Computed values

| compound | space group | case | measured | method | remark | highest zone-center phonon frequency [cm-1] |
|---|---|---|---|---|---|---|
| manganese aluminate | Imma | - | MnAl2O4 (Fd-3m): highest zone-centre phonon 775 cm⁻¹ (single crystal, Raman) | r²SCAN+U | without LO-TO splitting | 746 |
| C₆F₈O₄ | P1̄ | at a pressure of 3 GPa | - | rVV10 | without LO-TO splitting | 1749 |
| hexagonal dicobalt germanide | - | - | - | SevenNet-l3i5 (machine-learned potential) | without LO-TO splitting | 296 |
| Ba3Al10TiO20 | C2/m | - | - | DFT-r2SCAN | without LO-TO splitting | 942 |
| GdYO₃ | Pnma | - | - | DFT-r2SCAN | has imaginary modes; without LO-TO splitting | 631 |
| TiMo₂Al₉ | Fmmm | - | - | HISS | without LO-TO splitting | 425 |
| TiSnPt3Se10 | P3m1 | at 1.5 GPa | - | r²SCAN+D3(BJ) | without LO-TO splitting | 287 |
| Ni2B | I4/mcm | -2% biaxial strain in the (001) plane | - | DFT-HSE06 | without LO-TO splitting | 491 |
| Bi₄As₂S₃ | P3̄m1 | - | - | PET-MAD-S 1.6+D3(BJ) (machine-learned potential) | without LO-TO splitting | 249 |
| Ca₆ZrSe₈ | Fm3̄m | -1.5% biaxial strain parallel to (001) | - | DFT-r2SCAN | without LO-TO splitting | 271 |
| molybdenum triboride | R3̄m | +2.4% biaxial strain parallel to (0001), zero out-of-plane strain | - | HSE12s | without LO-TO splitting | 890 |
| K₂Cd₂OSe₂ | C2/m | -3% biaxial strain parallel to (010) | - | DFT-r2SCAN | without LO-TO splitting | 612 |
| WZr₂TiN₂ | Amm2 | - | - | SevenNet-0 (machine-learned potential) | without LO-TO splitting | 496 |
| Ba4BiSbO | I4mm | - | - | r²SCAN+rVV10 | without LO-TO splitting | 229 |
| ordered In₀.₈₇₅Al₀.₁₂₅P | F4̄3m | - | - | r²SCAN+rVV10 | without LO-TO splitting | 383 |
| Mg₂Te₃O₈ | C2/c | - | - | DFT-r2SCAN | without LO-TO splitting | 785 |
| pyrochlore cadmium pyroniobate | - | - | - | DFT-r2SCAN | has imaginary modes; without LO-TO splitting | 889 |
| MgMn2S4 | P2/m | - | - | DFT-r2SCAN | without LO-TO splitting | 380 |
| (NH₄)₂S₂O₈ | P2₁/c | - | - | r²SCAN+rVV10 | without LO-TO splitting | 3454 |
| alpha-TiPt | - | +1.12% shear, axes [100] and [010] | - | BEEF-vdW | without LO-TO splitting | 242 |
| LaYNi4Ga2 | P-6m2 | - | - | DFT-PBEsol | without LO-TO splitting | 252 |
| ordered Sn₀.₂₅Si₀.₇₅ | Cm | - | - | DFT-PBEsol | without LO-TO splitting | 484 |
| ZrSHBr | R3m | - | - | PET-OMat-S+D3(BJ) (machine-learned potential) | without LO-TO splitting | 1270 |
| Sr₄CdHgAs₄ | Cm | -1% biaxial strain parallel to (001) | - | PET-OMat-S (machine-learned potential) | without LO-TO splitting | 173 |
| KAgSnCl₆ | P312 | - | - | DFT-r2SCAN | without LO-TO splitting | 297 |
| Mg₂InIrO₆ | R3 | - | - | DFT-r2SCAN | without LO-TO splitting | 707 |
| SrBeSbH | P3m1 | - | - | PET-MAD-S 1.6 (machine-learned potential) | without LO-TO splitting | 1517 |
| MnSnO₄ | Cmmm | - | - | r²SCAN+U | without LO-TO splitting | 781 |
| Mo₂V₂S₃Te₅ | P3m1 | - | - | rVV10 | without LO-TO splitting | 368 |
| Pr5C2Cl9 | P-1 | - | - | DFT-r2SCAN | has imaginary modes; without LO-TO splitting | 1133 |
| tetragonal strontium zirconate | - | - | - | DFT-r2SCAN | has imaginary modes; without LO-TO splitting | 808 |
| TiWSi | P4/nmm | - | - | DFT-HSE06 | without LO-TO splitting | 410 |